V6MgO5F19 (P1) | HSE06 hybrid DFT | calculated bandgap energy 2.2 eV
monoclinic TaBiBa2O6 | GW (G₀W₀@r2SCAN) | calculated bandgap energy 3.9 eV; vs lab value: TaBiBa2O6 (R-3): band gap 3.2 eV (film, 40 nm, optical absorption)
CdSn(As1−xPx)2 (x = 0.9) (I-42d), random-alloy phase | HSE06 hybrid DFT | calculated bandgap energy 1.1 eV
AgInF4 (P21/c) | r2SCAN meta-GGA | calculated bandgap energy 1.2 eV
SnZnCuAgTe4 (I-4) | HSE06 hybrid DFT | calculated bandgap energy 0.9 eV
BiAgP2S6 (P-1), at the r2SCAN+rVV10 geometry | r2SCANh | calculated bandgap energy 1.9 eV; vs lab value: band gap 1.7 eV (powder, 295 K, diffuse reflectance)
MgCd2S3 (P63mc) | evGW0@r2SCAN | calculated bandgap energy 3.0 eV
Li2SiTeSe2 (Cmc21) | HSE06+D3 | calculated bandgap energy 2.8 eV
lanthanum aluminum germanide (I41md) | r2SCAN meta-GGA | calculated bandgap energy 0.0 eV; vs lab value: band gap 0 eV (a metal, no gap)
Sn3Al2Sr3 (Cmcm) | HSE06 hybrid DFT | calculated bandgap energy 0.0 eV
FeCm4OS6 (P63mc) | HSE06 hybrid DFT | calculated bandgap energy 2.5 eV
RhLaCa2O6 (P21/c) | r2SCAN meta-GGA | calculated bandgap energy 0.0 eV
Ga4BP5 (I-4) | AM05 | calculated bandgap energy 1.4 eV
Pu2CeCs2Se6 (C2/m) | HSE06 hybrid DFT | calculated bandgap energy 1.0 eV
Tl2HgSiTe4 (I-42m) | r2SCAN+rVV10 | calculated bandgap energy 0.6 eV
clinopyroxene InNaGe2O6 | GW (G₀W₀@r2SCAN) | calculated bandgap energy 5.3 eV
In2Pd3Ge (P6/mmm) | HSE06 hybrid DFT | calculated bandgap energy 0.0 eV
MgGa2GeO6 (P21/c) | HSE06 hybrid DFT | calculated bandgap energy 4.1 eV
dihafnium nitride (I41/amd) | HSE06 hybrid DFT | calculated bandgap energy 0.0 eV
Ag2RbPS4 (I-42m) | HSE06 hybrid DFT | calculated bandgap energy 2.3 eV
IrV (C2/m) | r2SCAN meta-GGA | calculated bandgap energy 0.0 eV
antimony sesquioxide (P21/m) | r2SCANh | calculated bandgap energy 3.9 eV; vs lab value: Sb2O3 (phase not stated): band gap 4.2 eV
Ge5As4 (Pnma) | HSE06 hybrid DFT | calculated bandgap energy 1.9 eV
In3Au2Ba (C2/m) | r2SCAN meta-GGA | calculated bandgap energy 0.0 eV
BiSbS2Br2 (P-1) | DD-r2SCANH | calculated bandgap energy 2.4 eV
HfSeTe (P3m1), +1.2% uniaxial strain along [11-20] | rVV10 | calculated bandgap energy 0.0 eV
Zn6PtIr (Pmm2) | r2SCAN meta-GGA | calculated bandgap energy 0.0 eV
Ir3Si2 (P-3m1), (0001) in-plane biaxial strain of -2% | HSE06 hybrid DFT | calculated bandgap energy 0.0 eV
NdKTe4 (P4/nbm) | HSE06 hybrid DFT (remark: 4f levels left out) | calculated bandgap energy 0.8 eV
europium diselenide (Immm) | r2SCAN meta-GGA | calculated bandgap energy 0.0 eV
MoW2 (Cmme), on the lattice of TaW2 | HSE06 hybrid DFT | calculated bandgap energy 0.0 eV
Hf3P (Cmcm) | r2SCAN meta-GGA | calculated bandgap energy 0.0 eV